a learned potential, quasi-harmonic to first order, on a structure that the potential relaxed and DFT didn't run on Al3Nb2Zr3B (P6_3/mcm, hexagonal) finished: mean linear thermal expansivity at 300 K calculated with a machine-learned force field (MLFF) = 6.8 ppm/°C, mean linear thermal expansion coefficient from 300 to 1000 K predicted by a machine-learning potential = 7.4 ppm/°C, thermodynamic Grüneisen parameter at 300 K computed with a machine-learned interatomic potential = 1.30, MLIP-predicted isochoric thermal pressure coefficient at 300 K = 2.73 MPa/K, linear thermal expansion coefficient along the a axis at 300 K from a machine-learning potential = 6.1 ppm/°C, linear thermal expansion coefficient along the b axis at 300 K from a machine-learned potential = 6.1 ppm/°C
a learned potential, quasi-harmonic to first order, on a structure that the potential relaxed and DFT didn't run on MnLuC2 (Pnma, orthorhombic) finished: mean linear thermal expansivity at 300 K calculated with a machine-learned force field (MLFF) = 9.0 ppm/°C, mean linear thermal expansion coefficient from 300 to 1000 K predicted by a machine-learning potential = 10.7 ppm/°C, thermodynamic Grüneisen parameter at 300 K computed with a machine-learned interatomic potential = 1.68, MLIP-predicted isochoric thermal pressure coefficient at 300 K = 4.86 MPa/K, linear thermal expansion coefficient along the a axis at 300 K from a machine-learning potential = -3.5 ppm/°C, linear thermal expansion coefficient along the b axis at 300 K from a machine-learned potential = 16.7 ppm/°C
a learned potential, quasi-harmonic to first order, on a structure that the potential relaxed and DFT didn't run on Ni3MgCa2N3 (P-62m, hexagonal) finished: mean linear thermal expansivity at 300 K calculated with a machine-learned force field (MLFF) = 5.9 ppm/°C, mean linear thermal expansion coefficient from 300 to 1000 K predicted by a machine-learning potential = 7.4 ppm/°C, thermodynamic Grüneisen parameter at 300 K computed with a machine-learned interatomic potential = 0.69, MLIP-predicted isochoric thermal pressure coefficient at 300 K = 1.39 MPa/K, linear thermal expansion coefficient along the a axis at 300 K from a machine-learning potential = 8.3 ppm/°C, linear thermal expansion coefficient along the b axis at 300 K from a machine-learned potential = 8.3 ppm/°C
a learned potential, quasi-harmonic to first order, on a structure that the potential relaxed and DFT didn't run on NaFeB4 (Pbam) finished: mean linear thermal expansivity at 300 K calculated with a machine-learned force field (MLFF) = 8.2 ppm/°C, mean linear thermal expansion coefficient from 300 to 1000 K predicted by a machine-learning potential = 10.9 ppm/°C, thermodynamic Grüneisen parameter at 300 K computed with a machine-learned interatomic potential = 1.25, MLIP-predicted isochoric thermal pressure coefficient at 300 K = 3.80 MPa/K, linear thermal expansion coefficient along the a axis at 300 K from a machine-learning potential = 8.3 ppm/°C, linear thermal expansion coefficient along the b axis at 300 K from a machine-learned potential = 7.5 ppm/°C
a learned potential, quasi-harmonic to first order, on a structure that the potential relaxed and DFT didn't run on Zn2Li9P2F7 (P4/nmm, tetragonal) finished: mean linear thermal expansivity at 300 K calculated with a machine-learned force field (MLFF) = 28.7 ppm/°C, thermodynamic Grüneisen parameter at 300 K computed with a machine-learned interatomic potential = 1.62, MLIP-predicted isochoric thermal pressure coefficient at 300 K = 5.30 MPa/K, linear thermal expansion coefficient along the a axis at 300 K from a machine-learning potential = 28.7 ppm/°C, linear thermal expansion coefficient along the b axis at 300 K from a machine-learned potential = 28.7 ppm/°C, α_c (300 K, MLIP) = 28.6 ppm/°C
a learned potential, quasi-harmonic to first order, on a structure that the potential relaxed and DFT didn't run on diindium trisulfide (In2S3) (Pbcn, orthorhombic) finished: mean linear thermal expansivity at 300 K calculated with a machine-learned force field (MLFF) = 9.2 ppm/°C, mean linear thermal expansion coefficient from 300 to 1000 K predicted by a machine-learning potential = 9.9 ppm/°C, thermodynamic Grüneisen parameter at 300 K computed with a machine-learned interatomic potential = 1.41, MLIP-predicted isochoric thermal pressure coefficient at 300 K = 2.55 MPa/K, linear thermal expansion coefficient along the a axis at 300 K from a machine-learning potential = 17.7 ppm/°C, linear thermal expansion coefficient along the b axis at 300 K from a machine-learned potential = 4.1 ppm/°C; vs experiment: In2S3 (tetragonal beta, ordered-vacancy defect spinel, I41/amd): linear thermal expansion coefficient 11.7 10⁻⁶/K (in the basal plane, 309 to 704 K, temperature-dependent synchrotron powder XRD)
a learned potential, quasi-harmonic to first order, on a structure that the potential relaxed and DFT didn't run on Ca3Pd2Zn4Ga5 (Immm) finished: mean linear thermal expansivity at 300 K calculated with a machine-learned force field (MLFF) = 21.0 ppm/°C, thermodynamic Grüneisen parameter at 300 K computed with a machine-learned interatomic potential = 1.96, MLIP-predicted isochoric thermal pressure coefficient at 300 K = 4.24 MPa/K, linear thermal expansion coefficient along the a axis at 300 K from a machine-learning potential = 13.6 ppm/°C, linear thermal expansion coefficient along the b axis at 300 K from a machine-learned potential = 29.8 ppm/°C, α_c (300 K, MLIP) = 19.7 ppm/°C
PET-OMat, quasi-harmonic to first order, on a structure that the potential relaxed and DFT didn't run on WTaTb2C3 (Cm, monoclinic) finished: mean linear thermal expansivity at 300 K calculated with a machine-learned force field (MLFF) = 6.6 ppm/°C, mean linear thermal expansion coefficient from 300 to 1000 K predicted by a machine-learning potential = 7.6 ppm/°C, thermodynamic Grüneisen parameter at 300 K computed with a machine-learned interatomic potential = 1.40, MLIP-predicted isochoric thermal pressure coefficient at 300 K = 3.04 MPa/K